formula, symmetry, case, method, remark, result, experiment
CeZn2Al2, "I4/mmm, no. 139", "Cd(Zn), 1 of 10 replaced", DFT-PBEsol, -, lattice constant a 4.174 Å; lattice constant c 10.80 Å; mean distance from the doped site to its 5 nearest neighbours 2.628 Å; change in volume per atom 1.853 %, -
titanite-type CaGe2O5, "C2/c, no. 15", -, DFT-HSE06, -, lattice constant a 6.585 Å; lattice constant b 8.786 Å; lattice constant c 6.905 Å; density 4.811 g/cm³; mean distance to the nearest neighbour 1.835 Å; β of the conventional cell 113.5 °, CaGe2O5 (phase not stated): density 4.86 g/cm³
ZnBr2 (zinc bromide), "I4_1/acd, no. 142", -, r²SCAN+D4, -, lattice constant a 11.386 Å; lattice constant c 21.786 Å, "a = 11.434, c = 21.8 Å"
Y2CuZn4Ga3, "P-4m2, no. 115", -, DFT-r2SCAN, -, lattice constant a 4.089 Å; lattice constant c 10.50 Å; density 6.732 g/cm³; mean distance to the nearest neighbour 2.580 Å; shortest distance from Y to its first shell of neighbours 3.122 Å; longest distance from Y to its first shell of neighbours 3.353 Å, -
Ru2B3, P63/mmc, -, DFT-r2SCAN, -, lattice constant a 2.909 Å; lattice constant c 12.76 Å; density 8.328 g/cm³; mean distance to the nearest neighbour 2.051 Å, "a = 2.904, c = 12.812 Å (W2B5 type, arc-melted, X-ray powder diffraction), density 8.32 g/cm³ (hexagonal, theoretical density from lattice)"
YZr4O9, "P1, no. 1", "S(O) (site 4 of 9), S doping level: 5.56%", DFT-r2SCAN, -, lattice constant a 5.351 Å; lattice constant b 6.093 Å; lattice constant c 6.207 Å; mean distance from the doped site to its 9 nearest neighbours 2.754 Å; change in volume per atom 4.749 %, -
Pd3In, "Pm-3m, no. 221", -, DFT-r2SCAN, -, lattice constant a 4.006 Å; density 11.21 g/cm³; mean distance to the nearest neighbour 2.833 Å; shortest distance from Pd to its first shell of neighbours 2.833 Å; longest distance from Pd to its first shell of neighbours 2.833 Å, -
LaAgTe, P4/nmm, -, DFT-r2SCAN, -, lattice constant a 4.461 Å; lattice constant c 8.963 Å; density 6.971 g/cm³; mean distance to the nearest neighbour 3.215 Å; shortest distance from La to its first shell of neighbours 3.245 Å; longest distance from La to its first shell of neighbours 3.345 Å, -
IrRhCoCu, P3m1, -, DFT-PBEsol, -, lattice constant a 2.644 Å; lattice constant c 8.366 Å, -
TaMoIr2Co4, "Cmmm, no. 65", +0.75% uniaxial strain parallel to [001], DFT-PBEsol, -, lattice constant a 7.259 Å; lattice constant b 7.393 Å; lattice constant c 3.728 Å; density 14.89 g/cm³; mean distance to the nearest neighbour 2.571 Å; shortest distance from Co to its first shell of neighbours 2.553 Å, -
Co3O4, Fd-3m, -, revPBE, -, lattice constant a 8.161 Å, "a = 8.083 Å (normal spinel, powder XRD)"
half-Heusler ErPdBi, -, -, DFT-r2SCAN, -, lattice constant a 6.637 Å, "a = 6.595 Å (300 K, powder X-ray diffraction)"
ZrPtSi, P31m, "Sn substituting for Si (next to 3 Pt and 6 Zr), 1 in 9", DFT-PBEsol, -, lattice constant a 6.613 Å; lattice constant c 3.916 Å; mean distance from the doped site to its 9 nearest neighbours 2.794 Å; change in volume per atom 2.182 %, -
MgCd2O3, P-3m1, +1.5% biaxial strain in the (0001) plane, DFT-r2SCAN, -, lattice constant a 3.250 Å; lattice constant c 7.931 Å; density 6.801 g/cm³; mean distance to the nearest neighbour 2.264 Å; shortest distance from Mg to its first shell of neighbours 2.186 Å; longest distance from Mg to its first shell of neighbours 2.186 Å, -
NbWSSe3, "P3m1, no. 156", +1.6% equibiaxial strain in (0001), r²SCAN+D3(BJ), -, lattice constant a 3.401 Å; lattice constant c 12.69 Å; density 7.132 g/cm³; mean distance to the nearest neighbour 2.532 Å; shortest distance from Nb to its first shell of neighbours 2.471 Å; longest distance from Nb to its first shell of neighbours 2.601 Å, -
AuBi2As, R3m, "Sn substituting for Bi (site 1 of 2), 12.5% Sn", DFT-r2SCAN, -, lattice constant a 4.000 Å; lattice constant c 22.48 Å; mean distance from the doped site to its 6 nearest neighbours 2.910 Å; change in volume per atom -1.310 %, -
In2GaB2N5, R3m, -, DFT-r2SCAN, -, lattice constant a 3.103 Å; lattice constant c 38.81 Å; density 6.019 g/cm³; mean distance to the nearest neighbour 1.756 Å, -
Tl3SeO4F, "I4/mcm, no. 140", +1.2% uniaxial strain parallel to [001], DFT-r2SCAN, -, lattice constant a 7.511 Å; lattice constant c 11.97 Å; density 7.621 g/cm³; mean distance to the nearest neighbour 2.162 Å; shortest distance from O to its first shell of neighbours 1.662 Å; longest distance from O to its first shell of neighbours 1.662 Å, -
MoP2 (molybdenum diphosphide), "Cmc2_1, no. 36", "Zr(Mo), 1 of 12 replaced", DFT-r2SCAN, -, lattice constant a 3.200 Å; lattice constant b 11.24 Å; lattice constant c 5.014 Å; mean distance from the doped site to its 7 nearest neighbours 2.598 Å; change in volume per atom 1.905 %, -
WOF4 (tungsten oxytetrafluoride), "P-1, no. 2", -, DFT-HSE06, it relaxed far from the starting structure, lattice constant a 5.777 Å; lattice constant b 9.378 Å; lattice constant c 9.413 Å; cell angle α 110.51 degrees; cell angle β 91.88 degrees; cell angle γ 91.93 degrees, -
Zr4CrZn3, "P4/mmm, no. 123", -, DFT-PBEsol, -, lattice constant a 3.271 Å; lattice constant c 13.08 Å; density 7.271 g/cm³; mean distance to the nearest neighbour 2.816 Å; shortest distance between two atoms 2.762 Å, -
PrB6, Pm-3m, -, PBE0, -, lattice constant a 4.130 Å, "a = 4.13 Å (cubic, X-ray diffraction)"
TaWMo2C4, "P3m1, no. 156", "N(C) (next to 3 Ta and 3 W), 1 of 16 replaced", DFT-r2SCAN, -, lattice constant a 2.935 Å; lattice constant c 11.36 Å; mean distance from the doped site to its 6 nearest neighbours 2.227 Å; change in volume per atom -0.349 %, -
Au4Ni, "I4/mmm, no. 139", -, DFT-PBEsol, -, lattice constant a 2.894 Å; lattice constant c 18.67 Å; density 17.98 g/cm³; mean distance to the nearest neighbour 2.721 Å; mean distance from Au to its 12 nearest neighbours 2.840 Å, -
Ta2RuCo, "P4/mmm, no. 123", -, DFT-PBEsol, -, lattice constant a 3.067 Å; lattice constant c 6.263 Å; density 14.71 g/cm³; mean distance to the nearest neighbour 2.653 Å; shortest distance from Ru to its first shell of neighbours 2.722 Å; longest distance from Ru to its first shell of neighbours 3.131 Å, -
Ti3Si5C8, "P3m1, no. 156", -, DFT-r2SCAN, -, lattice constant a 3.169 Å; lattice constant c 20.91 Å; density 3.470 g/cm³; mean distance to the nearest neighbour 1.912 Å, -
post-perovskite CaPtO3, -, -, DFT-PBE, -, lattice constant a 3.179 Å; lattice constant b 9.987 Å; lattice constant c 7.417 Å, "a = 3.126, b = 9.92, c = 7.351 Å (diffraction, on the paper's own axes)"
Co2Pt3Pd2, "C2/m, no. 12", FM, DFT-PBEsol, -, lattice constant a 8.493 Å; lattice constant b 3.798 Å; lattice constant c 6.057 Å; density 15.74 g/cm³; mean distance to the nearest neighbour 2.616 Å; β of the conventional cell 98.34 °, -
NiAg5In4, "C2/m, no. 12", +1.2% equibiaxial strain in (001), DFT-r2SCAN, -, lattice constant a 18.17 Å; lattice constant b 4.200 Å; lattice constant c 5.517 Å; density 8.455 g/cm³; mean distance to the nearest neighbour 2.692 Å; shortest distance from Ni to its first shell of neighbours 2.595 Å, -
Cd2SnO4, Pbam, -, DFT-HSE06, -, lattice constant a 5.562 Å; lattice constant b 9.972 Å, "a = 5.546, b = 9.888, c = 3.193 Å (diffraction, on the paper's own axes)"
YLuN2, "P-3m1, no. 164", -, DFT-r2SCAN, -, lattice constant a 3.411 Å; lattice constant c 16.71 Å; density 8.634 g/cm³; mean distance to the nearest neighbour 2.409 Å; shortest distance from Lu to its first shell of neighbours 2.394 Å; longest distance from Lu to its first shell of neighbours 2.395 Å, -
InGa6Sb5As2, "R3m, no. 160", -3% equibiaxial strain in (0001), DFT-r2SCAN, -, lattice constant a 4.164 Å; lattice constant c 74.61 Å; density 5.745 g/cm³; mean distance to the nearest neighbour 2.545 Å; shortest distance from In to its first shell of neighbours 2.595 Å; longest distance from In to its first shell of neighbours 2.823 Å, -